SnS2O8 (space group P-3)
functional: DFT-HSE06
calculated minimum direct energy gap: 5.60 eV
calculated SOC-corrected band gap: 5.41 eV

Li4Fe2Ti3V3O16 (space group P1)
functional: r2SCAN+U
calculated minimum direct energy gap: 0.81 eV

C20H22O6 (space group C2)
functional: DFT-HSE06
calculated minimum direct energy gap: 5.38 eV
calculated SOC-corrected band gap: 5.14 eV

WTl2O6 (space group Pbcn)
functional: DFT-HSE06
calculated minimum direct energy gap: 2.85 eV

AmAl2Te4 (space group P4/nbm)
functional: DFT-HSE06
calculated minimum direct energy gap: 1.32 eV

MgZn4InAlO8 (space group R3m)
functional: DFT-HSE06
calculated minimum direct energy gap: 2.84 eV

FeW3P6O24 (space group P1)
functional: DFT-HSE06
calculated minimum direct energy gap: 1.52 eV

WCa3O6 (space group P2_1/c)
functional: DFT-HSE06
calculated minimum direct energy gap: 4.98 eV
density: 5.17 g/cc
signed distance to the hull of all other phases (positive above): 21 meV per atom

C12H10Cl2N2Zn (space group P-1)
functional: DFT-HSE06
calculated minimum direct energy gap: 2.96 eV
calculated SOC-corrected band gap: 2.84 eV

CoK2O2 (space group P2_1/c)
functional: DFT-HSE06
calculated minimum direct energy gap: 3.65 eV

BeCdSi2As4 (space group I-4)
functional: DFT-HSE06
calculated minimum direct energy gap: 1.85 eV
calculated SOC-corrected band gap: 1.71 eV

KFeAlH6 (space group Imma)
functional: DFT-HSE06
calculated minimum direct energy gap: 2.74 eV

AlCuLa2Se5 (space group Cmc2_1)
functional: DFT-HSE06
calculated minimum direct energy gap: 1.71 eV
calculated SOC-corrected band gap: 1.51 eV

YRb3Cl6 (space group C2/c)
functional: DFT-HSE06
calculated minimum direct energy gap: 6.41 eV
calculated SOC-corrected band gap: 6.40 eV

AuRbCsI (space group R3m)
functional: r2SCAN+rVV10
calculated minimum direct energy gap: 3.38 eV
calculated SOC-corrected band gap: 3.16 eV

VFrOCl4 (space group C2)
functional: DFT-HSE06
calculated minimum direct energy gap: 2.53 eV
calculated SOC-corrected band gap: 2.52 eV

C26H10F2N4Se2 (space group P-1)
functional: DFT-HSE06
calculated minimum direct energy gap: 0.86 eV
calculated SOC-corrected band gap: 0.81 eV

Re2Nb2Ba3K2O13 (space group Amm2)
functional: DFT-HSE06
calculated minimum direct energy gap: 1.37 eV

Pb2ZrO4 (space group Ccce)
functional: DFT-HSE06
calculated minimum direct energy gap: 3.63 eV
density: 7.64 g/cc

GaCdTlCs2Se4 (space group P2_12_12_1)
functional: DFT-HSE06
calculated minimum direct energy gap: 2.75 eV
density: 4.99 g/cc
signed distance to the hull of all other phases (positive above): 11 meV per atom

Bi2AsS2 (space group C2/m)
functional: GW (G0W0 from r2SCAN)
calculated minimum direct energy gap: 0.76 eV
VBM quasiparticle weight Z: 0.77
QP weight at the CBM: 0.79

Na3Pu2SbTe6 (space group C2/m)
functional: DFT-HSE06
calculated minimum direct energy gap: 2.00 eV

FeAcBaO4 (space group I4mm)
functional: r2SCAN+U
calculated minimum direct energy gap: 2.74 eV
calculated SOC-corrected band gap: 2.71 eV

Li4(O2)9 (space group P21/c)
functional: DFT-r2SCAN
calculated minimum direct energy gap: 0.29 eV

Rb4Fe2S5 (space group P-1)
functional: DFT-HSE06
calculated minimum direct energy gap: 2.56 eV

Bi2Te3 (space group Immm)
functional: HSE06+D3
calculated minimum direct energy gap: 0.17 eV
density: 7.98 g/cc
signed distance to the hull of all other phases (positive above): 120 meV per atom
measured: Bi2Te3 (R-3m): smallest direct gap = 0.18 eV; Bi2Te3 (tetradymite, R-3m): density = 7.82 g/cm³ (single crystal, 293 K)

BiAlNaSb3 (space group Pnma)
functional: DFT-HSE06
calculated minimum direct energy gap: 0.65 eV

KB3O5 (space group P21/c)
functional: BLYP
calculated minimum direct energy gap: 5.12 eV

TaO5N (space group P2_1/c)
functional: r2SCAN+rVV10
calculated minimum direct energy gap: 3.29 eV

keatite (SiO2)
functional: DFT-HSE06
calculated minimum direct energy gap: 7.61 eV
calculated SOC-corrected band gap: 7.56 eV
measured: SiO2 (P42/mnm): optical gap = 8.75 eV (single crystal, 290 K, optical absorption threshold); SiO2 (phase not stated): band gap = 8.95 eV

Ruddlesden-Popper Zr2Ba3S7 (space group I4/mmm)
functional: DFT-HSE06
calculated minimum direct energy gap: 1.61 eV
measured: Zr2Ba3S7 (P42/mnm): band gap = 1.28 eV (single crystal, 295 K, photoluminescence peak)

C4H8O8V (space group Aea2)
functional: DFT-HSE06
calculated minimum direct energy gap: 4.46 eV